Simulation summary

formula  space group  case  theory  atomic volume [Å³/atom]  observed
monoclinic Ba$_{3}$Pt$_{2}$O$_{7}$  Cc  -  DFT (r2SCAN)  16.2  -
orthorhombic ordered In$_{2}$BiSe$_{0.25}$S$_{0.75}$  C222  -  hybrid DFT (HSE06)  26.8  -
Ba3Bi2NbO9  C2/m  -  r2SCAN+rVV10  15.9  -
monoclinic YAlHfN$_{2}$  C2/m  -  rVV10  14.4  -
tetragonal Rb$_{2}$KMn$_{2}$F$_{7}$  I4/mmm  -  r2SCAN+U  16.5  -
GeC  P-6m2  -2% biaxial strain in the (0001) plane  DFT-PBEsol  11.6  -
C10H10AuN2S8  P-1  -  PET-OMAD-S+D3(BJ) (machine-learned potential)  12.0  volume = 13.30 Å³/atom (150 K, diffraction)
IrPdCuGa  F-43m  -  optB88-vdW  14.0  -
La4SnSbTe2  P2/m  -  BEEF-vdW  35.6  -
hexagonal Ti$_{6}$HfAl  P$\bar{6}$m2  -  PET-OMAD-S (machine-learned potential)  17.1  -
rhombohedral Ti$_{8}$C$_{2}$N$_{3}$  R$\bar{3}$m  -  DFT (r2SCAN)  11.8  -
hexagonal Be$_{5}$Hf  P6/mmm  -  PBEsol+SOC  10.0  -
orthorhombic HfNbMn  Imma  -  DFT (r2SCAN)  17.8  -
cubic Cs$_{2}$HgAsI$_{6}$  Fm$\bar{3}$m  -  r2SCAN+rVV10  41.2  -
orthorhombic La$_{2}$Ir$_{3}$Al$_{5}$  Ibam  -  DFT (r2SCAN)  19.1  -
GeLaO6P  P2_1/c  -  r2SCAN+rVV10  13.3  -
tetragonal Pd$_{3}$Mg  I4/mmm  -  hybrid DFT (HSE06)  15.4  -
orthorhombic BaPd$_{2}$Zn$_{2}$  Fmmm  -  DFT-PBEsol  20.5  -
triclinic ordered Sb$_{2}$Se$_{2.25}$S$_{0.75}$  P$\bar{1}$  -  HSE06+D3  25.1  -
KBaFeO3  Cmce  -  r2SCAN+U  17.9  volume = 17.81 Å³/atom (diffraction)
monoclinic K$_{2}$Ge$_{2}$Se$_{5}$  P2$_{1}$/m  -  r2SCAN+rVV10  31.6  volume = 32.08 Å³/atom (diffraction)
CsCl-type YbZn  -  -  DFT (r2SCAN)  22.3  volume = 23.90 Å³/atom (diffraction)
InTi2O5  C2/m  -  revTPSS  12.6  -
tetragonal La$_{2}$Pd$_{3}$CuAs$_{4}$  P$\bar{4}$m2  -  DFT (r2SCAN)  19.5  -